DFT results

r²SCAN+D4 predicts that SbAsTe2Se (R3m) has a magnetization M of 0.00 μB per atom.

PBE0@PBE gives Ga4Al2PAs5 (Cm, No. 8) (+3% biaxial strain in the (100) plane, other dimensions held) a computed direct gap Eg,dir of 1.790 eV.

r²SCAN+rVV10, with polar phonons by Feynman's polaron gives vacancy-ordered double perovskite Rb2SnBr6 a phonon-renormalised electron mass (Fröhlich polaron) of 0.581 mₑ.

HSE06 hybrid DFT gives Na2ZrS3 (C2/m, No. 12) a computed Eg^dir of 2.85 eV.

As measured, TiO2 (I41/amd) has a static permittivity of 31 (anatase, average over directions). r2SCAN meta-GGA gives anatase TiO2 (I41/amd) a static dielectric constant of 47.0.

r²SCAN+rVV10 predicts that BaSrZnN2 (P4/mmm, No. 123) has a shear modulus of 30 GPa and an elastic modulus (E) of 78 GPa.

DFT (PBEsol) gives CuAl (P2/m) (on the lattice of AgAl) a density of states within about 0.2 eV of the Fermi energy of 0.380 states/eV per atom.

r²SCAN+rVV10 predicts that Mg2Al2SbSe5 (P-3m1, No. 164) has a weight loss as selenium in the first decomposition step of 19.1 %.

r2SCAN meta-GGA predicts that KB3H3 (Fm-3m, No. 225) has a density ρ of 1.46 g/cm^3 and a cohesive energy of the solid of 4.13 eV per atom.

HSE06 hybrid DFT predicts that LuCuS2 (Pnma, No. 62) has a formation enthalpy of -1.55 eV per atom.

HSE06@PBE predicts that Ga5AlSb6 (Pm) has a computed band gap of 0.84 eV.

r2SCAN meta-GGA predicts that ThCr2Si2-type BaRh2As2 (I4/mmm, No. 139) has a cell volume per atom of 21.4 Å3/atom.

In the lab, V2O4 (α, P21/c) shows a formation enthalpy of -341.1 kcal/mol (298 K). r2SCAN meta-GGA gives VO2 (Imma, No. 74) (no spin) a formation enthalpy of -2.51 eV per atom.

DFT (PBE) predicts that B3P3N8 (P-6, No. 174) has a formation enthalpy of -0.51 eV per atom.

r2SCAN meta-GGA gives Ag2TaNbO6 (P21/c) a formation enthalpy of -2.15 eV per atom.

r²SCAN+rVV10 predicts that NaAgO (I4/mmm, No. 139) has a shear modulus of 21 GPa and an elastic modulus (E) of 56 GPa.

derived from the filling of voids (a learned potential's choice of filling) gives YCu5O8Cl (Immm, No. 71) (element: Li) a theoretical specific capacity for lithium insertion of 46 mAh/g.

r²SCAN predicts that MoTe2, doped with 10^19.8 cm⁻³ Nb, grown at 700 °C with anion share 0.7 has a log10 p (cm^-3) of 19.80, an acceptor ionisation energy of 0.0649 eV and a dopant chemical potential relative to saturation of -0.395 eV.

r2SCAN meta-GGA predicts that ZnRh2Se4 (Fd-3m, No. 227) has a magnetization M of 0.00 μB per atom.

r2SCAN meta-GGA gives ZnMnS2 (Pna21, No. 33) a computed band gap of 2.83 eV.

DFT (PBE) gives BaGa2O4 (P6322) a density ρ of 4.91 g/cm^3, a decomposition energy ΔEd (compound minus competing phases) of 28 meV/atom and a cohesive energy of the solid of 4.98 eV per atom.

r²SCAN+D3 gives Mg(OH)2·H2O (P1, No. 1) a formation enthalpy of -1.56 eV per atom.

HSE06 hybrid DFT gives MgZnSn2O6 (R3, No. 146) a computed Eg^dir of 4.02 eV, a density ρ of 6.20 g/cm^3 and a decomposition energy ΔEd (compound minus competing phases) of 44 meV/atom.

HSE06 hybrid DFT predicts that SbBO4 (I-4, No. 82) has a formation enthalpy of -1.65 eV per atom.

In the lab, SnP2S6 (layered rhombohedral R3) shows a band gap of 2.3 eV (single crystal, UV-Vis-NIR transmission). HSE06 hybrid DFT predicts that SnP2S6 (Fdd2) has a computed Eg^dir of 2.69 eV and a computed band gap including spin-orbit coupling of 2.56 eV.

As measured, VB2 (P6/mmm) has a bulk modulus of 286 GPa. r2SCAN meta-GGA predicts that AlB2-type VB2 (P6/mmm, No. 191) has a bulk modulus B of 296 GPa.

DFT (PBE) predicts that SrAgGe (Pnma) has a cell volume per atom of 24.6 Å3/atom.

r²SCAN+rVV10 gives Nd2SbTe3 (P4mm) a formation enthalpy of -1.47 eV per atom.

r2SCAN meta-GGA predicts that KNiCoSe2 (I-4m2, No. 119) has an absolute spin polarisation at the Fermi level of 0.0 %.

r²SCAN+U predicts that La2NiO3(OH)F (Ama2, No. 40) has a formation enthalpy of -2.85 eV per atom.

r2SCAN meta-GGA gives CeB2C (Pmma, No. 51) a magnetization M of 0.00 μB per atom.

rev-vdW-DF2 predicts that NO3Cl (Pc) has a formation enthalpy of -0.18 eV per atom.